First-principles data

Task: estimate the r2SCAN+U result for Sr2FeSiO6 [Fm-3m].
Answer: highest magnetic moment on any atom 4.00 μ_B, net magnetization 0.63 T, absolute spin polarisation at the Fermi level 100 % and ferromagnetic stabilization energy relative to the lowest competing magnetic order 65 meV per magnetic atom

Q: What does DFT (r2SCAN) give for CaNiRu [Imma, no. 74]?
A: The highest magnetic moment on any atom is 0.58 μ_B, the net magnetization is 0.19 T, the absolute spin polarisation at the Fermi level is 38 % and the ferromagnetic stabilization energy relative to the lowest competing magnetic order is 2.9 meV per magnetic atom.

Q: What does DFT (PBE) give for NiPtF6 [Fdd2, no. 43]?
A: The highest magnetic moment on any atom is 1.65 μ_B, the net magnetization is 0.18 T and the ferromagnetic stabilization energy relative to the lowest competing magnetic order is 0.0 meV per magnetic atom.
Experimentally, NiPtF6 (phase not stated) has a saturation moment per atom of 0.138 μB (4.2 K).

Q: What does DFT (r2SCAN) give for NaMnP [P4/nmm, no. 129]?
A: The highest magnetic moment on any atom is 3.76 μ_B, the net magnetization is 0.00 T and the ferromagnetic stabilization energy relative to the lowest competing magnetic order is -543 meV per magnetic atom.
In experiments on NaMnP (P4/nmm), the ordered moment is 3.63 μB (powder, for Mn, 15 K, neutron diffraction).

Q: What does DFT (r2SCAN) give for YbMoO4Cl [C2/m, no. 12]?
A: The highest magnetic moment on any atom is 0.91 μ_B, the net magnetization is 0.10 T and the ferromagnetic stabilization energy relative to the lowest competing magnetic order is 0.0 meV per magnetic atom.

Q: What does r2SCAN+rVV10 give for ThOsI [P-3m1, no. 164] (remark: the magnetic order is undecided)?
A: The highest magnetic moment on any atom is 0.15 μ_B, the net magnetization is 0.02 T, the absolute spin polarisation at the Fermi level is 36 % and the ferromagnetic stabilization energy relative to the lowest competing magnetic order is 3 meV per magnetic atom.

Task: estimate the DFT (PBEsol) result for Ba2NbO2F4 [I4/mmm, no. 139] (remark: the magnetic order is undecided).
Answer: highest magnetic moment on any atom 0.33 μ_B, net magnetization 0.06 T, absolute spin polarisation at the Fermi level 9 % and ferromagnetic stabilization energy relative to the lowest competing magnetic order 0.0 meV per magnetic atom

Q: What does r2SCAN+U+rVV10 give for NiMn(OH)6 [P1, no. 1]?
A: The highest magnetic moment on any atom is 2.64 μ_B, the net magnetization is 0.00 T and the ferromagnetic stabilization energy relative to the lowest competing magnetic order is -8 meV per magnetic atom.

Task: estimate the DFT (r2SCAN) result for YbNiAl2 [Cmcm, no. 63] (remark: the magnetic order is undecided).
Answer: highest magnetic moment on any atom 0.31 μ_B, net magnetization 0.05 T and absolute spin polarisation at the Fermi level 61 %

Q: What does DFT (r2SCAN) give for YFe2Ge2 [I4/mmm, no. 139]?
A: The highest magnetic moment on any atom is 2.77 μ_B, the net magnetization is 0.74 T, the absolute spin polarisation at the Fermi level is 4 % and the ferromagnetic stabilization energy relative to the lowest competing magnetic order is 33 meV per magnetic atom.

Q: What does DFT (r2SCAN) give for LiCoPdF6 [Cmmm] (remark: the magnetic order is undecided)?
A: The highest magnetic moment on any atom is 2.97 μ_B, the net magnetization is 0.22 T and the ferromagnetic stabilization energy relative to the lowest competing magnetic order is -106 meV per magnetic atom.

Q: What does DFT (r2SCAN) give for Fe3Al3O6(BO3)2 [P21/m, no. 11]?
A: The highest magnetic moment on any atom is 3.62 μ_B, the net magnetization is 0.00 T and the ferromagnetic stabilization energy relative to the lowest competing magnetic order is -367 meV per magnetic atom.

Task: estimate the DFT (r2SCAN) result for Fe11Co3Sn2 [Pm-3m].
Answer: highest magnetic moment on any atom 2.88 μ_B, net magnetization 2.05 T, absolute spin polarisation at the Fermi level 40 % and ferromagnetic stabilization energy relative to the lowest competing magnetic order 156 meV per magnetic atom

Q: What does DFT (r2SCAN) give for GdY2Zn3 [P-3m1, no. 164]?
A: The highest magnetic moment on any atom is 7.30 μ_B, the net magnetization is 0.70 T, the absolute spin polarisation at the Fermi level is 3 % and the ferromagnetic stabilization energy relative to the lowest competing magnetic order is 9 meV per magnetic atom.

Task: estimate the r2SCAN+U result for Rb3Co2O5 [P1, no. 1] (remark: the magnetic order is undecided).
Answer: highest magnetic moment on any atom 2.89 μ_B, net magnetization 0.07 T and ferromagnetic stabilization energy relative to the lowest competing magnetic order -227 meV per magnetic atom

Q: What does DFT (r2SCAN) give for FeO(OH) [P213, no. 198]?
A: The highest magnetic moment on any atom is 3.80 μ_B, the net magnetization is 0.00 T and the ferromagnetic stabilization energy relative to the lowest competing magnetic order is -239 meV per magnetic atom.
When FeO(OH) (α (goethite), Pnma) is measured, the ordered moment is 4 μB (for Fe). When FeO(OH) (goethite, Pnma) is measured, the saturation magnetisation is 0.0025 T (weak parasitic ferromagnetism, approximate).

Q: What does r2SCAN+rVV10 give for Na2CrN2 [I212121, no. 24]?
A: The highest magnetic moment on any atom is 1.70 μ_B, the net magnetization is 0.37 T, the absolute spin polarisation at the Fermi level is 100 % and the ferromagnetic stabilization energy relative to the lowest competing magnetic order is 35 meV per magnetic atom.

Q: What does r2SCAN+U+rVV10 give for FeTiCl5 [C2/m, no. 12]?
A: The highest magnetic moment on any atom is 3.59 μ_B, the net magnetization is 0.00 T and the ferromagnetic stabilization energy relative to the lowest competing magnetic order is -5 meV per magnetic atom.

Task: estimate the r2SCAN+U+rVV10 result for FeI2 [C2/m, no. 12].
Answer: highest magnetic moment on any atom 3.64 μ_B and ferromagnetic stabilization energy relative to the lowest competing magnetic order -2 meV per magnetic atom
When FeI2 (P-3m1) is measured, the ordered moment is 3.7 μB (for Fe).

Task: estimate the r2SCAN+U result for MnFeVO5 [C2/c, no. 15].
Answer: highest magnetic moment on any atom 4.15 μ_B, net magnetization 0.00 T and ferromagnetic stabilization energy relative to the lowest competing magnetic order -103 meV per magnetic atom

Task: estimate the r2SCAN+U result for NaYFe2O6 [P21/m, no. 11].
Answer: highest magnetic moment on any atom 3.62 μ_B, net magnetization 0.88 T, absolute spin polarisation at the Fermi level 100 % and ferromagnetic stabilization energy relative to the lowest competing magnetic order 15 meV per magnetic atom

Q: What does DFT (r2SCAN) give for MgFe4Al8 [I4/mmm, no. 139]?
A: The highest magnetic moment on any atom is 2.00 μ_B, the net magnetization is 0.47 T, the absolute spin polarisation at the Fermi level is 29 % and the ferromagnetic stabilization energy relative to the lowest competing magnetic order is 7.3 meV per magnetic atom.

Q: What does r2SCAN+rVV10 give for V2OBr2 [I4/mmm]?
A: The highest magnetic moment on any atom is 1.96 μ_B, the net magnetization is 0.00 T and the ferromagnetic stabilization energy relative to the lowest competing magnetic order is -350 meV per magnetic atom.

Q: What does DFT (r2SCAN) give for LiMnO2 [P1, no. 1]?
A: The highest magnetic moment on any atom is 3.31 μ_B, the net magnetization is 0.26 T and the ferromagnetic stabilization energy relative to the lowest competing magnetic order is -22 meV per magnetic atom.
When LiMnO2 (Pmmn) is measured, the ordered moment is 3.69 μB (for Mn, at 11 K, by neutron diffraction, on a powder).

Q: What does r2SCAN+U give for CsFeO2 [I-42d, no. 122]?
A: The highest magnetic moment on any atom is 3.67 μ_B and the net magnetization is 0.00 T.
In the lab, CsFeO2 (Pbca) shows an ordered moment of 3.9 μB (for Fe, neutron powder diffraction).

Task: estimate the r2SCAN+U result for Bi3Ga3Cr2O12 [Ia-3d, no. 230].
Answer: highest magnetic moment on any atom 2.46 μ_B, net magnetization 0.00 T and ferromagnetic stabilization energy relative to the lowest competing magnetic order -2 meV per magnetic atom

Q: What does DFT (r2SCAN) give for Li13Ni2N5 [P6/mmm, no. 191]?
A: The highest magnetic moment on any atom is 0.73 μ_B, the net magnetization is 0.11 T, the absolute spin polarisation at the Fermi level is 98 % and the ferromagnetic stabilization energy relative to the lowest competing magnetic order is 0.0 meV per magnetic atom.

Q: What does DFT (r2SCAN) give for HfCoSi [Pnma]?
A: The highest magnetic moment on any atom is 0.80 μ_B, the net magnetization is 0.22 T, the absolute spin polarisation at the Fermi level is 16 % and the ferromagnetic stabilization energy relative to the lowest competing magnetic order is 17 meV per magnetic atom.

Task: estimate the r2SCAN+U result for CsCoBr3 [P63/mmc, no. 194].
Answer: highest magnetic moment on any atom 2.67 μ_B, net magnetization 0.00 T and ferromagnetic stabilization energy relative to the lowest competing magnetic order -2 meV per magnetic atom

Q: What does DFT (r2SCAN) give for Gd2Rh11H7 [P4/mmm, no. 123]?
A: The highest magnetic moment on any atom is 7.02 μ_B, the net magnetization is 0.00 T, the absolute spin polarisation at the Fermi level is 0.0 % and the ferromagnetic stabilization energy relative to the lowest competing magnetic order is -1 meV per magnetic atom.

Task: estimate the r2SCAN+U result for Sc3V2F15 [P2/m, no. 10].
Answer: highest magnetic moment on any atom 1.54 μ_B, net magnetization 0.00 T and ferromagnetic stabilization energy relative to the lowest competing magnetic order -8 meV per magnetic atom

Q: What does r2SCAN+U+rVV10 give for W2HI2Br3 [Ama2]?
A: The highest magnetic moment on any atom is 1.15 μ_B and the net magnetization is 0.28 T.